Simulation summary

r²SCAN gives YBa2F7 (P2_1/c) a vibrational entropy S_vib at T = 50 K of 28 J/(mol K), a vibrational entropy S_vib at T = 100 K of 91 J/(mol K), a vibrational entropy S_vib at T = 200 K of 206 J/(mol K), a vibrational entropy S_vib at T = 298 K of 292 J/(mol K), a vibrational entropy S_vib at T = 600 K of 456 J/(mol K) and a vibrational entropy S_vib at T = 1000 K of 582 J/(mol K).
r²SCAN predicts that Pb-doped Cu9Al4 (Pb on 3/16 Al sites) (remark: it fails the test of stability) has a volume change relative to the constituent elements of -4.87 %, a formation energy (E_form) of -0.125 eV/atom and an energy above competing phases of 0.072 eV/atom.
r²SCAN predicts that Mg2Y2Ge3 (C2/m) has an energy above the convex hull of 63 meV atom⁻¹, an energy of cohesion of 3.98 eV atom⁻¹, a DOS(E_F) of 0.36 per eV per atom, a bare linear specific-heat coefficient γ_b of 5.95 mJ/(mol K²) and a density of 4.59 g/cm^3.
In experiments on AlTaO4 (C2/m), the heat capacity is 97.08 J/(mol K) (polycrystal, 273 K, DSC). GGA-PBEsol gives aluminium tantalate (AlTaO4) (P2/c) a lowest q = 0 optical phonon frequency ν_opt (minus sign if imaginary) of 121.4 cm-1, an average linear thermal expansion coefficient at room temperature of 4.069 ppm/K, a macroscopic Grüneisen parameter at room temperature of 0.906, a C_p at room temperature of 106.02 J/(mol K) and an entropy at 298.15 K of 90.06 J/(mol K).